First-principles data

According to DFT (r2SCAN), Ca5ScZn6 in Cmmm has a ρλ product along the least favorable axis of 16.4 ×10⁻¹⁶ Ω m².

According to DFT (r2SCAN), NbMn4Ga in F-43m has a mean net atomic charge of Nb from Bader analysis of 0.83 e, a mean net atomic charge of Mn from Bader analysis of -0.17 e and a mean net atomic charge of Ga from Bader analysis of -0.14 e.

According to DFT (r2SCAN), α-strontium pyrovanadate(100) surface (top layer 2 O, then O) has a surface energy per unit area of 0.51 J m⁻².

According to DFT (r2SCAN), orthorhombic Ba2Rh5Sb4 (barium rhodium antimonide) in Fmmm, orthorhombic has a ΔE_f of -0.65 eV atom⁻¹.

According to DFT (r2SCAN), CaTiSeO6 in P-31c has a calculated E_gap of 2.65 eV.

At the DFT-PBEsol level, orthorhombic Ta2Nb2Ir5 intermetallic in Immm, orthorhombic shows an average volume per atom of 15.6 Å3/atom.

At the r²SCAN + SOC level, CaAlF5 in P21/c shows a valence-band spin splitting of 0.00 meV, a coefficient α of the SOC-induced valence-band spin splitting of 0.00 eV Å, a spin splitting of the conduction band of 0.00 meV and a spin-splitting parameter α of the conduction band of 0.00 eV Å.

According to r²SCAN+rVV10, rhombohedral CdIn6Cl8 (cadmium indium chloride) in R-3, rhombohedral has an average electron effective mass of 1.40 m₀.

According to B3LYP, K2ZnSn2Se6 in P4/ncc has a calculated E_gap of 2.78 eV. Measurements on K2ZnSn2Se6 (tetragonal) find a band gap of 1.71 eV.

According to r²SCAN + SOC, rhombohedral Ti2FeIrSb2 (titanium iron iridium antimonide) in R3m, rhombohedral has a MAE density of 0.54 MJ/m³, a magnetocrystalline anisotropy (MCA) of 0.38 meV per magnetic atom and a spin magnetisation of 0.10 T.

According to r²SCAN+rVV10, monoclinic CaLa2Se4 (calcium lanthanum selenide) in P2/m, monoclinic has an average on-site force constant of Ca of 65 N/m, an average on-site force constant of La of 122 N/m and an average on-site force constant of Se of 77 N/m.

According to DFT (r2SCAN), diamond (carbon) has an ε_∞ of 5.78, a lattice contribution to the static dielectric constant of 0.00, a n of 2.40, a linear birefringence of 0.000, a reflectivity below the band gap of 0.170 and an α_el of 0.83 Å³ per formula unit. In the lab, C (Fd-3m) shows an electronic permittivity of 5.66 (diamond, square of refractive index) and a refractive index of 2.42 (diamond, average index). In the lab, C (graphite, P63/mmc) shows a size of the birefringence of 0.5 (single crystal).

At the DFT (r2SCAN) level, orthorhombic Nb2IrB2 (niobium iridium boride) in Immm, orthorhombic shows an EFG V_zz (Nb) of -2.63 ×10²¹ V/m², an EFG asymmetry (Nb) of 0.16, a Nb quadrupolar coupling constant C_Q (absolute value) of 20.3 MHz, a frequency of the uppermost Nb NQR line of 3.38 MHz and an EFG V_zz (B) of -0.31 ×10²¹ V/m².

According to G0W0+BSE, orthorhombic GaAl2N3 (gallium aluminum nitride) in Immm, orthorhombic ((010) in-plane biaxial strain of +0.75%) has an index of refraction at 589 nm (excitons included) of 2.380. Measurements on GaAl2N3 (alloy, P63mc) find a refractive index of 2.174 (film, in the basal plane, prism coupling at 632.8 nm).

At the DFT (r2SCAN) level, Ca5GeSi2 in I4/mcm shows a plasma frequency of 0.81 eV, an rms electron group velocity at E_F of 1.82 ×10⁵ m/s, a product of resistivity and mean free path of 170 ×10⁻¹⁶ Ω m², a minimum unscreened plasma frequency of 0.75 eV, a maximum plasma frequency of 0.84 eV and a ρλ product along the best axis of 166 ×10⁻¹⁶ Ω m².

At the MS2 level, monoclinic Mn3Sm2Sb4S12 in C2/m, monoclinic (remark: in its own antiferromagnetic order; 4f moments left out) shows a net magnetic moment μ of 0.00 μB/atom.

At the r²SCAN+rVV10 level, NiInTe2 in I-42d shows a Fermi-level density of states g(E_F) in the presence of SOC of 0.55 per eV per atom.

At the r²SCAN+DMFT at 600 K with a fixed double counting level, Ti2NiRh5 in Pbam shows a spectral weight on magnetic ions normalised to the total at the poorer edge of the DMFT energy gap, assigned 0 if there is no gap or a broad band sets it of 0.00 %.

At the DFT (r2SCAN) level, rhombohedral Mg2InTi3S8 (magnesium indium titanium sulfide) in R-3m, rhombohedral shows an electronic DOS at the Fermi energy of 0.13 per eV per atom.

At the r²SCAN + SOC level, holes in La4N2Se3 in C2/c shows a peak thermoelectric power factor per relaxation time at 300 K of 16 ×10¹⁰ W/(m K² s), a peak thermoelectric power factor per relaxation time at 600 K of 21 ×10¹⁰ W/(m K² s) and a peak thermoelectric power factor per relaxation time at 900 K of 23 ×10¹⁰ W/(m K² s).

According to DFT (r2SCAN), hexagonal Gd3Mg3TlIn2 intermetallic in P-62m, hexagonal has an avg. Bader vol. (Gd) of 22.0 Å³, an avg. Bader vol. (Mg) of 9.0 Å³, an avg. Bader vol. (Tl) of 50.9 Å³ and an avg. Bader vol. (In) of 44.8 Å³.

At the DFT (r2SCAN) level, the (010) facet of orthorhombic Ba4InIrO8 (barium indium iridium oxide) in Cmmm, orthorhombic (top layer O, then Ba2O) shows a direction-averaged surface stress (tensile positive) of 1.3 N/m.

At the DFT (r2SCAN) level, the (100) facet of tetragonal NbVO5 (niobium vanadium oxide) in P4/nmm, tetragonal (16.9-Å-thick slab) shows a conduction band minimum below the vacuum level of 5.84 eV.

According to DFT (r2SCAN), triclinic Fe2Co5 intermetallic in P-1, triclinic has a shear modulus G of 108 GPa, an elastic modulus of 275 GPa, a Poisson's ratio (μ) of 0.27, a ρ_calc of 8.61 g cm⁻³, a K of 201 GPa and an A^U of 0.86.